DFT results

HT-GePtTi (Pnma) / HSE06 / calculated band gap: 0.00 eV
HMnTi (Pmma) / r²SCAN / calculated band gap: 0.00 eV
zirconium(II) iodide (P-3m1) / HSE06+D3(BJ) / calculated band gap: 0.00 eV; vs observed: ZrI2 (α (β-MoTe2 type), P21/m): band gap = 0.1 eV (approximate, electrical)
C12H12Se4 (C2/m), pressurized to 4.5 GPa / LDA / calculated band gap: 1.28 eV
Co4MoTi5 (P4/mmm), +0.75% equibiaxial strain in (110) / r²SCAN / calculated band gap: 0.00 eV
Ge3La2Rh4Sc (P-4m2) / r²SCAN / calculated band gap: 0.00 eV
Al4AsNP2 (Cm), lattice fixed to that of Ga4NP2As / evGW0@r2SCAN / calculated band gap: 1.42 eV
silicon dioxide (C2/m) / HSE06 / calculated band gap: 7.65 eV; vs observed: SiO2 (phase not stated): band gap = 9.0 eV (300 K)
La3WO6Cl3 (P63/m) / HSE06 / calculated band gap: 4.54 eV; vs observed: optical gap = 3.84 eV (powder, diffuse reflectance)
GaO3Sc (C2/c) / GW (G0W0@r2SCAN) / calculated band gap: 5.92 eV
Ni12Si3Ta (P4/mmm) / r²SCAN / calculated band gap: 0.00 eV
YAg2InO4 (P-3m1) / HSE06 / calculated band gap: 2.07 eV
K4Pt2Te3Se (Cm), +1.6% biaxial strain in the (100) plane / r2SCANh / calculated band gap: 1.57 eV
Ba2Sr2Se3Te (Pmmm), +1% biaxial strain in the (001) plane / HSE06 / calculated band gap: 2.68 eV
Ga3Pa3RhRu2 (P-62m) / r²SCAN / calculated band gap: 0.00 eV
Cu2F6Ti (P-31m) / r²SCAN / calculated band gap: 0.86 eV
Y3Rh2In4 (P-6) / r²SCAN / calculated band gap: 0.00 eV
HgPbSeTe (P-6m2), lattice fixed to that of SnHgSeTe / HSE06 / calculated band gap: 0.00 eV
AlBiO4 (I41md) / evGW0 / calculated band gap: 1.92 eV
Ag2O6PV (C2/m), pressurized to 8 GPa / vdW-DF-cx / calculated band gap: 1.68 eV
O9V3Y (C2/c) / HSE06 / calculated band gap: 4.39 eV
Mg24Zr5 (I-43m) / r²SCAN / calculated band gap: 0.00 eV
AlInS4Zn (I-4) / HSE06 / calculated band gap: 3.29 eV
GeKMg3P4Rb (P2), [001] axis strained uniaxially by -1.2% / RS-DDH / calculated band gap: 1.85 eV